Computed values

cubic ZrRuRhGa (F-43m, No. 216), +2.25% shear strain between [110] and [001] | SevenNet-l3i5 (machine-learned potential) | lowest zone-center optical phonon frequency (negative if imaginary): 108.8 cm^-1
Mg8Au2Ga (C2/m) | r2SCAN | G: 27.0 GPa | tensile modulus: 69.6 GPa | Poisson ratio: 0.29 | density: 5.00 g/cc | bulk modulus B: 54.2 GPa | AU: 1.1
Bi2GeO5 (Cmc21), Ge vacancy, in the growth that favours it most | r2SCAN with HSE06 band edges | formation energy ΔEf with the Fermi level at the center of the bandgap: 3.49 eV
rhombohedral LuGaF6 (R-3, No. 148) | r2SCAN+D3(BJ)-ATM | V/N: 14 Å³ per atom
orthorhombic Ca3PbH2 (Cmcm, No. 63) | r2SCAN | bulk elastic modulus: 37 GPa
hexagonal YFe2N6 (P6/mmm, No. 191) | LDA (remark: doubtful) | electronic DOS in a window of about ±0.2 eV centered on the Fermi energy: 0.278 states/eV per atom
orthorhombic BaSrAl4O8 (Imm2, No. 44) | r2SCAN | maximum Pockels coefficient r_max: 0.84 pm/V | (n³r)_max: 4.03 pm/V | largest n³r divided by the dielectric constant along the field: 0.40 pm/V
Ta2CrRu5B2 (P4/mbm) | r2SCAN | d ln M/d ln V: 2.67 | bulk modulus B: 285 GPa
rhombohedral C12N (R-3, No. 148) | HSE06 | theoretical bandgap: 0.7 eV
monoclinic Sb2P5O16 (Pc, No. 7) | r2SCAN shifted to the HSE06 gap | n∞: 1.67 | ε∞: 2.79 | RI at 589 nm: 1.84 | static electronic birefringence: 0.110 | birefringence at a wavelength of 589 nm: 0.354 | threshold energy for direct absorption of 1 per micrometer: 2.18 eV
rhombohedral ordered K0.5Na0.5F (R-3m, No. 166) | r2SCAN + spin-orbit coupling | SO split-off energy: 0.062 eV | magnitude of the valence-band spin splitting: 0.00 meV | spin-splitting parameter α of the valence band: 0.00 eV Å | energy separation of the spin-split conduction bands: 0.00 meV | k-linear conduction-band spin-splitting coefficient: 0.00 eV Å
LaTe2 (Pma2) | PBEsol + spin-orbit coupling | superconducting Tc for a Coulomb pseudopotential of 0.10: 1.4 K | superconducting Tc for a Coulomb pseudopotential of 0.16: 0.60 K
La2AgHg (Fm-3m) | PBEsol | bulk elastic modulus: 58 GPa
monoclinic SrMn3O(PO4)3 (P2_1/m, No. 11) | r2SCAN+U | pressure derivative of the band gap: 39.2 meV/GPa | theoretical derivative of the band gap with respect to ln V: -2.88 eV | theoretical logarithmic volume derivative of the minimum direct bandgap: -2.45 eV | d ln M/d ln V: 0.13 | bulk modulus B: 73.3 GPa
orthorhombic KCuPO4 (Cmce, No. 64) | r2SCAN+U | enthalpy of formation: -2.1 eV atom⁻¹
monoclinic Ce2BeSiC (P2_1/m, No. 11) | r2SCAN | average Bader volume of Ce: 21.2 Å3 | average Bader volume of Be: 3.6 Å3 | average Bader volume of Si: 32.8 Å3 | average Bader volume of C: 18.4 Å3
tetragonal La2Ir3CuSi4 (P-4m2, No. 115), 193Ir Mössbauer parameters | r2SCAN | average Mössbauer isomer shift (IS) referenced to iridium metal: 0.99 mm/s
orthorhombic HgSO4 (Pmn2_1, No. 31) | PET-OMATPES (a learned potential that was trained on r2SCAN), at its own relaxed structure and not DFT's | V/N: 13 Å³ per atom [measured: volume = 12.65 Å³/atom (diffraction)]
monoclinic La2SnF8 (C2/m, No. 12) | r2SCAN | G: 31.5 GPa | tensile modulus: 82.8 GPa | Poisson ratio: 0.31 | density: 5.79 g/cc | bulk modulus B: 59.4 GPa | AU: 2.1
rhombohedral MgCr2SnSe6 (R3, No. 146) | r2SCAN | elastic modulus c11: 123 GPa | elastic modulus c12: 49.1 GPa | elastic modulus c13: 47.9 GPa | elastic modulus c33: 109 GPa | elastic modulus c44: 42.2 GPa | elastic modulus c14: -5.7 GPa
tetragonal V4CoIr4 (I4/mmm, No. 139) | r2SCAN | real dielectric function ε1(633 nm): 12 | imaginary relative permittivity (2nk) at 633 nm: 46
orthorhombic Sc6Ru5Pt (Cmmm, No. 65) | r2SCAN | nearest-neighbour Sc–Ru distance: 2.74 angstrom | nearest-neighbour Sc–Pt distance: 2.80 angstrom
MgVPt6 (P4/mmm) | r2SCAN | PDOS(EF) of vanadium 3d orbitals per eV per atom of V: 1.24 | PDOS(EF) of platinum 5d orbitals per eV per atom of Pt: 0.80
RbUGeO5 (C2/c) | HSE06 | theoretical minimum vertical gap between the valence and conduction bands: 3.86 eV
tetragonal HgBeS2 (I-42d, No. 122), positive charge carriers (holes) | r2SCAN + spin-orbit coupling | maximum PF/τ at 300 K: 16 ×10¹⁰ W/(m K² s) | maximum PF/τ at 600 K: 43 ×10¹⁰ W/(m K² s) | maximum PF/τ at 900 K: 60 ×10¹⁰ W/(m K² s)
cubic TiCoBi (F-43m, No. 216) | HSE06 | theoretical minimum vertical gap between the valence and conduction bands: 2.17 eV | theoretical band-gap energy (incl. SOC): 1.11 eV | theoretical direct band gap with SOC: 2.09 eV
monoclinic RbCdMnBr5 (C2/c, No. 15) | r2SCAN+U+rVV10 | effective electron mass at 15° to the c direction: 0.41 m0 | electron effective mass along the b axis: 0.57 m0 | electron effective mass at 15° from the normal to the bc plane: 0.60 m0
Sr2CdIrO6 (P21/c) | r2SCAN | density: 7.05 g/cc | energy relative to the most stable decomposition products: -28 meV/atom | crystal binding energy relative to isolated atoms: 4.82 eV atom⁻¹
orthorhombic CaPt2AuO6 (Cmmm, No. 65) | r2SCAN | elastic modulus c11: 311 GPa | elastic modulus c12: 146 GPa | elastic modulus c13: 136 GPa | elastic modulus c22: 276 GPa | elastic modulus c23: 167 GPa | elastic modulus c33: 247 GPa
rhombohedral CoSc2O (R-3m, No. 166) | HSE06 | electronic DOS in a window of about ±0.2 eV centered on the Fermi energy: 0.474 states/eV per atom | average vF: 4.347 10⁵ m/s
orthorhombic Mg6AlBi (Amm2, No. 38) | r2SCAN | average Bader volume of Mg: 11.3 Å3 | average Bader volume of Al: 44.9 Å3 | average Bader volume of Bi: 48.6 Å3
cubic MnRu2Li (Fm-3m, No. 225) | MS-B86bl (remark: not the ground state; doubtful) | enthalpy of formation: 0.2 eV atom⁻¹